Crystal  Space group  Case  Theory  Remark  Result  experiment
SrAl2O4  P21, #4  -  DFT-r2SCAN  -  E_form -3.3 eV/atom  formation enthalpy = -2325 kJ/mol (298 K, Barin's thermochemical tables)
Ba3V4S13  C2/c  -  r2SCAN+rVV10  -  average electron effective mass 17.00 m_e  -
RbNa2Sc3S6  Cm, #8  -  HSE12  -  frequency of the lowest Γ-point optical mode (negative values denote imaginary frequencies) 88.79 cm⁻¹  -
CSi9  R3m, #160  -  PET-MAD-S 1.6 (machine-learned potential)  -  frequency of the lowest Γ-point optical mode (negative values denote imaginary frequencies) 88.87 cm⁻¹  -
ZnIn4P4Se  R3m, #160  -  MACE-MPA-0 (machine-learned potential)  -  frequency of the lowest Γ-point optical mode (negative values denote imaginary frequencies) 35.37 cm⁻¹  -
TiTaB  Cmcm, #63  -  DFT-r2SCAN  -  calculated SOC-corrected band gap 0.00 eV  -
(010)-oriented Pr2Ni3Ge5 surface  Ibam, #72  treated as non-magnetic  DFT-r2SCAN  -  γ_surf 1.1 J/m2  -
NiSnAs  P21/c, #14  -  DFT-r2SCAN  -  atomic volume 18 Å^3/atom  -
Sr2VO4  Pna21  -  DFT-HSE06  -  electronic part of the relative permittivity (εel) 3.64; optical index n 1.91; Δn 0.028; reflectance R (hν < Eg) 0.097; electronic polarisability 11.5 Å³ per formula unit  Sr2VO4 (tetragonal K2NiF4-type, I4/mmm): electronic permittivity = 5.93 (ceramic, 13 K, infrared reflectivity)
Ca2Ga2Al  C2/m, #12  -  DFT-r2SCAN  -  stiffness matrix element C46 6.0 GPa  -
NdCdPO  R-3m, #166  -  DFT-r2SCAN  -  atomic volume 20 Å^3/atom  -
KCo(HCO2)3  P6322, #182  -  r2SCAN+U  -  Vzz at the C nucleus 4.30 ×10²¹ V/m²; C-site field-gradient asymmetry parameter 0.50; Vzz at the O nucleus -11.5 ×10²¹ V/m²; O-site field-gradient asymmetry parameter 0.59; O quadrupolar coupling magnitude 7.11 MHz; highest ν_NQR(O) 2.01 MHz  -
SbTeI  C2/m, #12  -  r2SCAN + SOC  The undoped crystal's own electrons and holes change the coefficient by 10 μV/K or more up to 10¹⁹ per cm³ at 900 K, and the second set's often at heavier doping and lower temperature too. Those values hang on the gap, and on giving electrons and holes the same relaxation time. r2SCAN usually makes a gap too narrow. HSE06 gives these bands a gap of 1.04 eV  largest principal value of the undoped σ/τ tensor at 600 K 0.0041 ×10¹⁸ per Ω m s; largest principal value of the undoped σ/τ tensor at 900 K 0.099 ×10¹⁸ per Ω m s; undoped σ/τ along the second-best conducting axis at 600 K 0.0028 ×10¹⁸ per Ω m s; undoped σ/τ along the second-best conducting axis at 900 K 0.063 ×10¹⁸ per Ω m s; undoped electrical conductivity normalised by relaxation time τ (third principal axis, 600 K) 0.0012 ×10¹⁸ per Ω m s; undoped electrical conductivity normalised by relaxation time τ (third principal axis, 900 K) 0.032 ×10¹⁸ per Ω m s  -
NaAlO2  P63/mmc, #194  at the lattice parameters of AgAlO2  DFT-r2SCAN  -  average electron effective mass 0.41 m_e  -
Y6CoSb2  P-62m, #189  -  r2SCAN+rVV10  -  stiffness matrix element C11 101 GPa; stiffness matrix element C12 57.8 GPa; stiffness matrix element C13 42.3 GPa; stiffness matrix element C33 96.2 GPa; stiffness matrix element C44 49.1 GPa  -
LiAuAs2  C2/m, #12  -  TASK  -  orientationally averaged effective hole mass (harmonic average) 0.292 m_e  -